First-principles data

Crystal & Symmetry & Case & Method & Result & lab value \\
\hline
Cs5At4Cl & P4/mmm & element: Cl & r2SCAN+rVV10, harmonic, at constant volume & CV(298 K) from r2SCAN harmonic phonons 248 J/(mol K) & - \\
B3 BeTe & - & - & PET-OMAD-S (machine-learned potential) & orientation-averaged linear thermal expansion coefficient αL(300 K) 6.987 ×10⁻⁶ K⁻¹; Gruneisen gamma at 300 K 0.794; heat capacity Cp at 300 K 41.26 J/(mol K); entropy at 298.15 K 53.28 J/(mol K) & linear thermal expansion coefficient 7.66 10⁻⁶/K (zinc blende, 300 K) \\
Ba3SnO & P63/m & - & PBEsol, quasi-harmonic to first order, at constant pressure, with the electrons' part, if any & constant-pressure heat capacity at 300 K calculated with PBEsol 122.5 J/(mol K) & - \\
SrPt3Al2 & P6/mmm & - & r2SCAN, quasi-harmonic to first order, at constant pressure, with the electrons' part, if any & r2SCAN isobaric heat capacity at 300 K 143.4 J/(mol K) & - \\
rutile HfO2 & - & - & DFT-PBEsol & orientation-averaged linear thermal expansion coefficient αL(300 K) 2.467 ×10⁻⁶ K⁻¹; Gruneisen gamma at 300 K 0.645; heat capacity Cp at 300 K 57.81 J/(mol K); entropy at 298.15 K 60.90 J/(mol K) & HfO2 (hafnia): standard entropy 14.18 cal/(mol K) (298.15 K); HfO2 (phase not stated): linear thermal expansion coefficient 6.5 10⁻⁶/K, heat capacity 60.25 J/(mol K) (298.15 K) \\
SrSnP & P4/nmm & - & PBEsol with the coupling to phonons & Sommerfeld coefficient 2.93 mJ/(mol K²) & Sommerfeld coefficient 2.769 mJ/(mol K²) (by heat capacity, on a single crystal) \\
ordered Na1.25Li0.75Te & P-43m & - & DFT-PBEsol & average electronic part of the relative permittivity 4.594; orientation-averaged linear thermal expansion coefficient αL(300 K) 28.05 ×10⁻⁶ K⁻¹; Gruneisen gamma at 300 K 1.355; heat capacity Cp at 300 K 73.83 J/(mol K); entropy at 298.15 K 114.81 J/(mol K); long-wavelength index of refraction (isotropic average) 2.143 & - \\
MgZr3P4 & Pm-3m & at: R & r2SCAN, harmonic, at constant volume & CV(298 K) from r2SCAN harmonic phonons 179.2 J/(mol K) & - \\
Zr3B5C & P-62m & - & PBEsol, quasi-harmonic to first order, at constant pressure, with the electrons' part, if any & constant-pressure heat capacity at 300 K calculated with PBEsol 149.4 J/(mol K) & - \\
ordered Mg0.5Hg0.5Se0.5Te0.5 & R3m & - & DFT-PBEsol & lowest optical-branch frequency at the BZ center (negative for an imaginary mode) 30.37 1/cm; orientation-averaged linear thermal expansion coefficient αL(300 K) 3.925 ×10⁻⁶ K⁻¹; Gruneisen gamma at 300 K 0.378; heat capacity Cp at 300 K 47.88 J/(mol K); entropy at 298.15 K 87.14 J/(mol K) & - \\
ScCo2Si2 & I4/mmm & - & PET-OMAD-S (machine-learned potential) & orientation-averaged linear thermal expansion coefficient αL(300 K) 8.091 ×10⁻⁶ K⁻¹; Gruneisen gamma at 300 K 1.483; heat capacity Cp at 300 K 106.85 J/(mol K); entropy at 298.15 K 107.40 J/(mol K) & - \\
LiAlSiO4 & I-4 & temperature: 300 & PET-MAD, anharmonic (SCPH), at 300 K, on a structure that the potential relaxed and DFT didn't & volume at 300 K from SCPH with a machine-learned potential 11.74 Å³ per atom; lattice vibrational entropy at T = 300 K (SCPH, ML force field) 94.5 J/(mol K) & LiAlSiO4 (Pna21): volume 11.54 Å³/atom (diffraction); LiAlSiO4 (β-eucryptite): standard entropy 104 J/(mol K) (298 K) \\
LaB2C4 & Pmma & - & PBEsol, quasi-harmonic to first order, at constant pressure, with the electrons' part, if any & constant-pressure heat capacity at 300 K calculated with PBEsol 89.6 J/(mol K) & - \\
SrGaSnH & P3m1 & element: Sr & PBEsol, harmonic & PBEsol first phonon gap edge ratio (upper/lower, 1 if gapless) 1.07; phonon zero-point energy (ZPE) with the PBEsol functional 58.0 meV per atom; vibrational entropy at 298 K (PBEsol) 127.6 J/(mol K); Sr-projected mean phonon frequency from PBEsol 100 1/cm; Sr-sublattice mean force constant with the PBEsol functional 58 N/m; one-dimensional root mean square displacement of strontium atoms at 0 K (PBEsol) 0.0465 Å & - \\
Mg2Ir5ZnB2 & P4/mbm & - & a learned potential, quasi-harmonic to first order, at constant pressure, on a structure that the potential relaxed and DFT didn't & constant-pressure heat capacity at 300 K from a machine-learning potential 220 J/(mol K) & - \\
In5Sb & C2/m & - & a learned potential, harmonic, on a structure that the potential relaxed and DFT didn't & upper-to-lower edge frequency ratio of the lowest phonon band gap (machine-learning potential, 1 if no gap) 1; vibrational zero-point energy calculated with a machine learning force field 13.7 meV per atom; vibrational entropy at 298 K from a machine-learning potential 324.6 J/(mol K) & - \\